Within r²SCAN, Sr3ZnPtO6 (space group R-3c) (at 300 K) is found to have a phonon thermal conductivity along the a axis of 1.9 W/(m K), a lattice thermal conductivity along [010] of 1.9 W/(m K) and a lattice thermal conductivity along the c axis of 3.1 W/(m K).
Hf3Ni4Bi2Sb2 (space group I-42m) was studied in r²SCAN, where its 298 K rms displacement ⟨u_c²⟩^(1/2) of antimony atoms equals 0.076 Å and its rms vibrational amplitude of antimony in a direction perpendicular to c at 298 K equals 0.063 Å.
SrCuSn2Ge (space group I4mm) was studied in GGA-PBEsol, where its lowest zone-center optical phonon frequency (negative if imaginary) equals 76.82 cm⁻¹.
NiOBr (space group P4/nmm) was studied in r2SCAN+U+rVV10, where its minimum Ni–O interatomic distance equals 2.04 Å and its minimum Ni–Br interatomic distance equals 2.64 Å.
VCoIr (space group P63/mmc) was studied in r²SCAN, where its electric field gradient Vzz at V equals 3.16 ×10²¹ V/m², its vanadium electric field gradient (EFG) asymmetry parameter equals 0.00, its V quadrupolar coupling constant CQ (absolute value) equals 3.98 MHz, its V NQR frequency ν_NQR (highest line) equals 0.853 MHz, its electric field gradient Vzz at Co equals 5.15 ×10²¹ V/m² and its cobalt electric field gradient (EFG) asymmetry parameter equals 0.00.
Within HSE06, YNi2Ga (space group P63/mmc) is found to have a theoretical Eg of 0.00 eV.
Within LDA, InP2O4Br (space group P4/mmm) is found to have a lowest zone-center optical phonon frequency (negative if imaginary) of -381.9 cm⁻¹.
Pd8Al2Si (space group C2/m) was studied in r²SCAN, where its C44 equals 63.9 GPa, its C55 equals 39.1 GPa, its C66 equals 58.6 GPa, its C15 equals -16.7 GPa, its C25 equals 20.5 GPa and its C35 equals -4.1 GPa.
BaCO3 (space group Pmmn) was studied in r²SCAN, where its rms displacement u_rms of O along [100] at T = 298 K equals 0.160 Å, its rms displacement of O along the b axis at 298 K equals 0.101 Å and its 298 K rms displacement ⟨u_c²⟩^(1/2) of oxygen atoms equals 0.094 Å.
monoclinic Ag2SiS3 (10-1) on hexagonal MoSe2 (0001) was studied in r2SCAN+rVV10, where its work of separation (WoS) equals 0.23 J/m2, its minimum interfacial distance equals 2.83 Å and its interface dipole equals 0.32 eV.
A substitutional tungsten impurity at the molybdenum site (site 2 of 2) in K2Mo3As3 (space group P-6m2) (1 in 12) was studied in r²SCAN, where its mean density of states in a window of roughly ±0.4 eV centred on EF equals 0.501 states/eV per atom.
Cu2V2O7 (space group C2/c) was studied in r²SCAN, where its Néel temperature equals 69 K, its TMF equals 234 K, its Weiss constant θ equals -239 K, its magnon band width equals 165 meV and its maximum magnon velocity equals 80 km s⁻¹. As measured, Cu2V2O7 (Fdd2) has a Néel temperature of 35 K (from the magnetisation, on a polycrystal).